Simulation summary

We ran PW91+SOC on rutile tin dioxide (P4₂/mnm, No. 136) (+4.5% biaxial strain in the (001) plane, other dimensions held) and found that its calculated Eg^dir is 0.316 eV. In experiments on unstrained SnO2 (rutile, P42/mnm), the band gap is 3.5 eV. We ran HSE03 on GaCs₄PCl₁₂ (R3̄m, No. 166) and found that its calculated Eg^dir is 1.736 eV. We ran PBEsol on zinc blende cadmium telluride and found that its calculated Eg^dir is 0.646 eV. When it is measured, the band gap is 1.44 eV. When rock salt magnesium sulfide (at 15 GPa) is calculated with r2SCAN+D3(BJ), the calculated Eg^dir is 5.896 eV. When 3C-silicon carbide (+3.6% shear strain between [001] and [110]) is calculated with GW (G₀W₀@PBE), the calculated Eg^dir is 5.341 eV. As measured, unstrained SiC (cubic, F-43m) has a smallest direct gap of 6.0 eV (300 K). We ran PBE on InAlN2 (R3m) and found that its calculated Eg^dir is 0.862 eV. In experiments on Al0.5In0.5N (alloy, wurtzite, P63mc), the optical gap is 2.56 eV (film, sputtered on sapphire, degenerate n-type 10^20-10^21 cm-3, Burstein-Moss shifted). We ran HSE06 on zinc-blende BP (F-43m) (+1% uniaxial strain along [111]) and found that its calculated Eg^dir is 4.191 eV. In experiments on BP (F-43m), the smallest direct gap is 4.25 eV (film, photo- and electroreflectance). When ZrSiC₂(112̄0) surface (P6₃mc, No. 186) (6.7 Å film) is calculated with HSE06@PBE, the calculated Eg^dir is 1.692 eV.